Computed values

With r2SCAN shifted to the HSE06 gap, we obtain for La3NiGeS7 (P1, #1) a zero-frequency electronic refractive index of 2.43, an ε_inf of 5.89, a refractive index at a wavelength of 589 nm of 2.59, a long-wavelength birefringence of 0.035, a Δn(589 nm) of 0.088 and a photon energy hν at the 1 per micron onset of direct absorption of 2.28 eV.
Calculations on RbK4Np3O12 (Im-3m, #229) with r2SCAN shifted to the HSE06 gap yield a zero-frequency electronic refractive index of 1.92, an ε_inf of 3.70, a refractive index at a wavelength of 589 nm of 1.98, an Abbe no. of 22, a photon energy hν at the 1 per micron onset of direct absorption of 3.97 eV and a calculated absorption edge offset above Eg of 1.11 eV.
Calculations on KHoMo2O8 (Pbcn) with r2SCAN shifted to the HSE06 gap yield a zero-frequency electronic refractive index of 1.95, an ε_inf of 3.79, a refractive index at a wavelength of 589 nm of 1.99, a long-wavelength birefringence of 0.017, a Δn(589 nm) of 0.015 and an Abbe no. of 29.
Calculations on CuZn2F8 (P-1, #2) with r2SCAN+rVV10 shifted to the HSE06 gap yield a zero-frequency electronic refractive index of 2.08, an ε_inf of 4.32, a refractive index at a wavelength of 589 nm of 2.45, a long-wavelength birefringence of 0.360, a Δn(589 nm) of 0.919 and a photon energy hν at the 1 per micron onset of direct absorption of 1.59 eV.
Calculations on CuPO4 (Cc, #9) with r2SCAN+rVV10 shifted to the HSE06 gap yield a zero-frequency electronic refractive index of 2.27, an ε_inf of 5.15, a refractive index at a wavelength of 589 nm of 2.65, a long-wavelength birefringence of 0.679, a Δn(589 nm) of 0.945 and a photon energy hν at the 1 per micron onset of direct absorption of 2.49 eV.
Calculations on Fr2KLaBr6 (Fm-3m, #225) with r2SCAN+rVV10 shifted to the HSE06 gap yield a zero-frequency electronic refractive index of 1.72, an ε_inf of 2.94, a refractive index at a wavelength of 589 nm of 1.75, an Abbe no. of 31, a photon energy hν at the 1 per micron onset of direct absorption of 5.39 eV and a calculated absorption edge offset above Eg of 0.09 eV.
Calculations on C11H21N2O5P (P2_1, #4) with r2SCAN+rVV10 shifted to the HSE06 gap yield a zero-frequency electronic refractive index of 1.61, an ε_inf of 2.59, a refractive index at a wavelength of 589 nm of 1.63, a long-wavelength birefringence of 0.079, a Δn(589 nm) of 0.088 and an Abbe no. of 47.
With r2SCAN+rVV10 shifted to the HSE06 gap, we obtain for C18H24Cl2N4O2 (P-1, #2) a zero-frequency electronic refractive index of 1.77, an ε_inf of 3.12, a refractive index at a wavelength of 589 nm of 1.81, a long-wavelength birefringence of 0.356, a Δn(589 nm) of 0.405 and an Abbe no. of 25.
With r2SCAN+U shifted to the HSE06 gap, we obtain for GaV2O5 (C2/c, #15) a zero-frequency electronic refractive index of 2.27, an ε_inf of 5.16, a refractive index at a wavelength of 589 nm of 3.13, a long-wavelength birefringence of 0.411, a Δn(589 nm) of 1.424 and a photon energy hν at the 1 per micron onset of direct absorption of 2.09 eV.
Calculations on Ag3Sc3ZrSe8 (R-3m, #166) with r2SCAN shifted to the HSE06 gap yield a zero-frequency electronic refractive index of 2.92, an ε_inf of 8.52, a refractive index at a wavelength of 589 nm of 3.47, a long-wavelength birefringence of 0.178, a Δn(589 nm) of 0.408 and a photon energy hν at the 1 per micron onset of direct absorption of 1.91 eV.
With r2SCAN shifted to the HSE06 gap, we obtain for NH4Ge3O4(BO4) (P-1, #2) a zero-frequency electronic refractive index of 1.64, an ε_inf of 2.68, a refractive index at a wavelength of 589 nm of 1.65, a long-wavelength birefringence of 0.017, a Δn(589 nm) of 0.018 and an Abbe no. of 58.
Calculations on GdCrON (Pca2_1, #29) with r2SCAN shifted to the HSE06 gap yield a zero-frequency electronic refractive index of 3.05, an ε_inf of 9.29, a refractive index at a wavelength of 589 nm of 4.34, a long-wavelength birefringence of 0.392, a Δn(589 nm) of 1.116 and a photon energy hν at the 1 per micron onset of direct absorption of 1.79 eV.
With r2SCAN+U+rVV10 shifted to the HSE06 gap, we obtain for KPbMnCl5 (C2/c, #15) a zero-frequency electronic refractive index of 1.77, an ε_inf of 3.13, a refractive index at a wavelength of 589 nm of 1.81, a long-wavelength birefringence of 0.024, a Δn(589 nm) of 0.025 and an Abbe no. of 26.
With r2SCAN+rVV10 shifted to the HSE06 gap, we obtain for PrNdCl3 (C2/m) a zero-frequency electronic refractive index of 2.82, an ε_inf of 7.96, a refractive index at a wavelength of 589 nm of 2.27, a long-wavelength birefringence of 0.234, a Δn(589 nm) of 0.756 and a photon energy hν at the 1 per micron onset of direct absorption of 1.09 eV.
Calculations on SbICl4 (P1) with r2SCAN+rVV10 shifted to the HSE06 gap yield a zero-frequency electronic refractive index of 2.23, an ε_inf of 4.96, a long-wavelength birefringence of 1.095, a Δn(589 nm) of 0.592, a photon energy hν at the 1 per micron onset of direct absorption of 1.74 eV and a calculated absorption edge offset above Eg of 0.00 eV.
Calculations on Sr3Ga4O9 (P-1, #2) with r2SCAN shifted to the HSE06 gap yield a zero-frequency electronic refractive index of 1.73, an ε_inf of 3.01, a refractive index at a wavelength of 589 nm of 1.76, a long-wavelength birefringence of 0.017, a Δn(589 nm) of 0.017 and an Abbe no. of 42.
With r2SCAN+rVV10 shifted to the HSE06 gap, we obtain for SiP2S6 (R3, #146) a zero-frequency electronic refractive index of 2.61, an ε_inf of 6.80, a refractive index at a wavelength of 589 nm of 2.78, a long-wavelength birefringence of 0.445, a Δn(589 nm) of 0.552 and an Abbe no. of 11.
With r2SCAN+rVV10 shifted to the HSE06 gap, we obtain for KLiZnCl4 (P2_1/m, #11) a zero-frequency electronic refractive index of 1.67, an ε_inf of 2.77, a refractive index at a wavelength of 589 nm of 1.69, a long-wavelength birefringence of 0.027, a Δn(589 nm) of 0.028 and an Abbe no. of 47.
Calculations on CsSrNbO4 (P2_1/m, #11) with r2SCAN shifted to the HSE06 gap yield a zero-frequency electronic refractive index of 1.72, an ε_inf of 2.96, a refractive index at a wavelength of 589 nm of 1.75, a long-wavelength birefringence of 0.074, a Δn(589 nm) of 0.079 and an Abbe no. of 41.
In experiments on Fe2TiO5 (Cmcm), the refractive index is 2.39 (pseudobrookite, at 589 nm). Calculations on iron(III) titanate (Cmcm, #63) with r2SCAN+U shifted to the HSE06 gap yield a zero-frequency electronic refractive index of 2.22, an ε_inf of 4.92, a refractive index at a wavelength of 589 nm of 2.32, a long-wavelength birefringence of 0.013, a Δn(589 nm) of 0.007 and an Abbe no. of 15.
With r2SCAN+rVV10 shifted to the HSE06 gap, we obtain for C5H6AgN3O3 (P1, #1) a zero-frequency electronic refractive index of 1.81, an ε_inf of 3.26, a refractive index at a wavelength of 589 nm of 1.86, a long-wavelength birefringence of 0.345, a Δn(589 nm) of 0.390 and an Abbe no. of 21.
As measured, InBO3 (R-3c) has a refractive index of 1.8733 (at 643.8 nm, in the basal plane, minimum-deviation prism). Calculations on calcite-type indium(III) borate (R-3c, #167) with r2SCAN shifted to the HSE06 gap yield a zero-frequency electronic refractive index of 1.79, an ε_inf of 3.21, a refractive index at a wavelength of 589 nm of 1.81, a long-wavelength birefringence of 0.079, a Δn(589 nm) of 0.084 and an Abbe no. of 55.
With r2SCAN+U+rVV10 shifted to the HSE06 gap, we obtain for RbVI3 (P6_3cm, #185) a zero-frequency electronic refractive index of 1.96, an ε_inf of 3.85, a refractive index at a wavelength of 589 nm of 2.02, a long-wavelength birefringence of 0.034, a Δn(589 nm) of 0.040 and an Abbe no. of 23.
Calculations on CsHgCdF6 (C2/m, #12) with r2SCAN shifted to the HSE06 gap yield a zero-frequency electronic refractive index of 1.79, an ε_inf of 3.20, a long-wavelength birefringence of 0.431, a Δn(589 nm) of 0.464 and a photon energy hν at the 1 per micron onset of direct absorption of 1.92 eV.